Calculated properties

Q: What does r²SCAN+rVV10 give for orthorhombic tin antimonide (SnSb3) (Pmm2)?
A: The ΔEf is 0.01 eV/atom.

Task: estimate the r2SCAN meta-GGA result for a configurationally random alloy of (Lu0.25Gd0.75)2O3 (Ia-3).
Answer: ΔEf -3.75 eV/atom

Task: estimate the r²SCAN+rVV10 result for P-3m1 SnS2 (0001) deposited on Fd-3m Si (111).
Answer: shortest nearest-neighbour distance across the interface 2.15 angstrom

Q: What does r²SCAN+rVV10 give for orthorhombic Cu2HgSiTe2Se2 (Fmm2)?
A: The mean atoms-in-molecules (AIM) basin volume for Cu is 16.0 Å³, the mean atoms-in-molecules (AIM) basin volume for Hg is 27.2 Å³, the mean atoms-in-molecules (AIM) basin volume for Si is 13.0 Å³, the mean atoms-in-molecules (AIM) basin volume for Te is 34.0 Å³ and the mean atoms-in-molecules (AIM) basin volume for Se is 29.3 Å³.

Task: estimate the r²SCAN+U and HSE06 result for FeCO3 (C2/c).
Answer: wavenumber of the most intense infrared band 1409 cm⁻¹, intensity of the strongest IR band 1629 km/mol, total infrared intensity 4010 km/mol and maximum polar-mode LO frequency ωLO 1577 cm⁻¹

Task: estimate the r2SCAN meta-GGA result for RhPdCuZn (F-43m).
Answer: C11 210 GPa, C12 173 GPa and C44 108 GPa

Task: estimate the r2SCAN meta-GGA result for orthorhombic tungsten aluminum oxide (WAlO4) (Cmmm) (under biaxial strain of +2.4% in the (010) plane) (remark: doubtful).
Answer: min. optical phonon freq. at Γ (imag. as negative) 118.2 cm⁻¹

Task: estimate the r²SCANh result for monoclinic Bi2O3.
Answer: θD 234 K
As measured, it has a Debye temperature of 316 K (α).

Task: estimate the PET-OMat-S (machine-learned potential) result for orthorhombic ordered Mg0.25Cd0.75Te (Pmm2) (under +2.4% shear between [001] and [010]).
Answer: min. optical phonon freq. at Γ (imag. as negative) 32.74 cm⁻¹

Q: What does HSE06 hybrid DFT give for tetragonal Ge(CN2)2 (P-4n2)?
A: The calculated VBM–CBM gap is 5.27 eV.

Q: What does r2SCAN meta-GGA give for monoclinic strontium yttrium bismuth oxide (Sr2YBiO6) (C2/m)?
A: The electron DOS mass mde is 0.53 mₑ, the effective conduction band density of states (300 K) is 9.8e+18 cm⁻³, the energy separation to the next conduction band is 4.18 eV, the hole effective mass is 2.5 mₑ, the density-of-states mass md* for holes is 3.3 mₑ and the valence-band effective DOS at 300 K is 1.5e+20 cm⁻³.

Task: estimate the r²SCAN with HSE06 band edges result for a Nd atom occupying a Sn lattice site in orthorhombic aluminum tin oxide (Al4SnO7) (Pmn21) (under the most favorable growth conditions for the defect) (remark: further charges may be stable).
Answer: formation energy ΔEf with the Fermi level at the center of the bandgap 0.93 eV

Task: estimate the DD-RSH-CAM result for a Cl vacancy in cubic Ca3AsCl3 (Pm-3m).
Answer: charge-state transition level (+/0) referenced to the VBM 2.25 eV, charge-state transition level (+/0) under the CBM 1.41 eV, charge-state transition level (0/−) referenced to the VBM 3.36 eV and charge-state transition level (0/−) under the CBM 0.31 eV

Q: What does r2SCAN meta-GGA give for the orthorhombic Nb-Fe-Al compound NbFe6Al5 (001) surface (Immm) (terminated by Fe2Al2 over NbFe2Al)?
A: The sphere-integrated magnetic moment of the topmost iron atoms is 2.76 μB.

Q: What does HSE06 hybrid DFT give for the monoclinic Y-Ir compound YIr3 (100) surface (C2/m) (thickness t = 8.6 Å)?
A: The calculated VBM–CBM gap is 0.00 eV.
In the lab, bulk YIr3 (R-3m) shows a band gap of 0 eV (a metal, no gap).

Task: estimate the r2SCAN meta-GGA result for orthorhombic Mg-Pd-Pt compound Mg3PdPt (Cmcm).
Answer: optical dielectric constant (real part, 633 nm) -12 and imaginary part of the dielectric function at 633 nm 9.5

Task: estimate the r²SCAN+rVV10 result for tetragonal Nb-Ir compound Nb2Ir (P42/mnm).
Answer: ΔEf -0.53 eV/atom

Q: What does r2SCAN meta-GGA give for tetragonal niobium copper silicide (Nb4CuSi) (P4/mcc)?
A: The Nb 4d electron count per atom (filled states) is 4.3, the occupied Nb 4d band centre relative to EF is -1.99 eV, the Cu 3d electron count per atom (filled states) is 9.5, the occupied Cu 3d band centre relative to EF is -3.76 eV, the Si 3p electron count per atom (filled states) is 2.8 and the occupied Si 3p band centre relative to EF is -3.80 eV.

Task: estimate the r²SCAN+rVV10 with HSE06 band edges result for Fd-3m La2Zr2O7 (110) covered by P21/m ZrSe3 (001).
Answer: ΔEv (ZrSe3 relative to La2Zr2O7) 0.72 eV and ΔEc (ZrSe3 relative to La2Zr2O7) -3.88 eV

Task: estimate the HSE06 hybrid DFT result for wurtzite ZnTe (under biaxial strain of -1.2% in the (10-10) plane).
Answer: calculated lowest direct band-gap energy E_dir 2.340 eV
Experimentally, ZnTe (P63mc) has a band gap of 2.3 eV (nanostructure, micro-photoluminescence of single nanowires at room temperature).

Q: What does r2SCAN meta-GGA give for the stannite Cu2CdSnS4 (102) surface (I-42m) (terminated by 2 S over Cu2CdSn)?
A: The directionally averaged tensile surface stress is 0.3 N/m.

Q: What does SCAN give for cubic lead fluoride (PbF2) (Fm-3m)?
A: The ΔEf is -2.48 eV/atom.
As measured, PbF2 (Fm-3m) has a formation enthalpy of -676.13 kJ/mol, or -2.3359 eV/atom (beta).

Q: What does r²SCAN with HSE06 band edges give for antisite Na on the Ga sublattice in monoclinic Na2Ga2GeO6 (C2/m) (remark: further charges may be stable)?
A: The ZPL position for electron capture by a center of charge -1 is 2.76 eV, the relaxation energy for electron capture in charge state -1 is 1.21 eV, the mean phonon energy Eph for capture of an electron by the -1 charge state is 58 meV, the Huang–Rhys factor S (lower bound, electron capture, q = -1) is 20.7, the classical electron capture barrier ΔEb (initial charge -1) is 0.50 eV and the emission peak energy for radiative electron capture in charge state -1 is 1.56 eV.

Q: What does r2SCAN meta-GGA give for trigonal scandium yttrium oxide (Sc3YO6) (P3m1) (remark: without LO-TO splitting)?
A: The ω_max(Γ) is 624 cm⁻¹.

Task: estimate the DFT (PBEsol) result for tetragonal ordered LaAs0.5Sb0.375P0.125 (I4/mmm) (uniaxial [001] strain of +1.5%).
Answer: calculated VBM–CBM gap 0.00 eV

Task: estimate the r2SCAN meta-GGA result for tetragonal Rh2PdAuNi4Ge4 (I4mm).
Answer: min. optical phonon freq. at Γ (imag. as negative) 65.27 cm⁻¹

Q: What does r2SCAN meta-GGA give for the orthorhombic Sc-Pt-Zn compound ScPtZn (001) surface (Cmcm) (terminated by a half-occupied layer of Zn over ScPt)?
A: The surface formation energy is 1.52 J/m^2.

Q: What does PBEsol+SOC give for monoclinic Hf-V-Mo compound Hf2V3Mo2 (C2/m)?
A: The DOS near EF (about ±0.4 eV) is 1.355 states/eV per atom.

Task: estimate the DFT-LDA result for Bi2O2Se (I4/mmm) (+3% biaxial strain in the (100) plane).
Answer: strain energy Es 14.82 meV atom⁻¹ and mean in-plane stress σ∥ (positive = tensile) 4.180 GPa

Task: estimate the DFT (PBEsol) result for orthorhombic ordered CdS0.25Te0.75 (Pmn21).
Answer: highest Gamma-point phonon wavenumber of the calculated cell 261.5 cm⁻¹ and orientationally averaged effective hole mass (harmonic average) 0.200 mₑ

Q: What does r2SCAN meta-GGA give for KHfTi2N4 (R3m)?
A: The shear modulus of elasticity is 103 GPa and the elastic modulus (E) is 258 GPa.

Task: estimate the r2SCAN meta-GGA result for tetragonal calcium iridium gallium silicide (CaIr2GaSi) (P4/nmm).
Answer: shear modulus of elasticity 58 GPa and elastic modulus (E) 155 GPa